compound, space group, system, theory, remark, result, expt.
MgZn2O3, Imm2, -, HSE, -, calculated bandgap energy 3.21 eV, "MgZn2O3 (alloy, P63mc): band gap = 3.99 eV (film, optical transmission)"
I41/amd Sn(101) on P63/mmc AgCoO2(0001), -, -, r2SCAN+rVV10, this method failed a lab check: work of separation, W_sep 2.26 J/m², -
Y2AuGa8, P4/mmm, -, r²SCAN, -, width of the hyperbolic region 0.00 eV; ⟨ε2^inter⟩ (800–2500 nm) 55, -
half-Heusler ZrNiSn, -, at 300 K, r²SCAN, -, cubic anharmonic force as a percentage of the harmonic force at classical thermal displacements 12; percentage contribution of four-phonon processes to the scattering of heat-carrying phonons 4; wave-like tunneling share of κL in percent 1, -
Ni2InBi, P-6m2, "point defect Ge_Bi (site 1 of 2), 1 in 9", r²SCAN, -, electronic DOS in a window of about ±0.4 eV centered on the Fermi energy 0.610 states/eV per atom, -
C5H9Cl4FeN2, P2_1, -, r2SCAN+rVV10, -, net magnetization 0.00 μB per atom, -
WFe2Ir, P4/mmm, -, r²SCAN, -, maximum spin moment within an atomic sphere 2.37 μB; average spin splitting in the highest 1 eV of occupied states 0.333 eV; avg. spin splitting (CBM to CBM + 1 eV) 0.20 eV; maximal spin polarization P of the charge current 22 %; energy of the lowest competing magnetic order relative to the lowest altermagnetic order 5.1 meV per magnetic atom, -
Na2Co(HPO3)2, P212121, -, r2SCAN+U, -, specific heat cv at 298 K 0.779 J/(g K), -
HgZnSi2O6, P3m1, -, OFR2, -, R at 589 nm 16.51 %; real refractive index (589 nm) 2.326; k (589 nm) 0.286; real refractive index (193 nm) 1.872; k (193 nm) 0.946, -
Ta2Nb2In, C2/m, -, r²SCAN, -, imaginary part of the interband dielectric function at 0.5 eV 83; imaginary part of the interband dielectric function at 0.75 eV 62; imaginary part of the interband dielectric function at 1 eV 49; imaginary part of the interband dielectric function at 1.25 eV 36; imaginary part of the interband dielectric function at 1.5 eV 30; imaginary part of the interband dielectric function at 2 eV 26, -
Mg3BN3, P6_3/mmc, "point defect Li_Mg, site 4f at 1/3 2/3 0.12", HSE, further charges may be stable, acceptor ionization energy (0/-1) 0.76 eV; (0/-1) thermodynamic transition level below the conduction band edge 1.78 eV, -
ScAl3N4, Cm, "Al 2p core level, reference: aluminium, in space group 225", r²SCAN, -, core-level binding energy referenced to the VBM 71.44 eV; core-level shift -1.26 eV; initial-state BE shift -2.97 eV; relaxation contribution to the binding energy shift 1.71 eV, -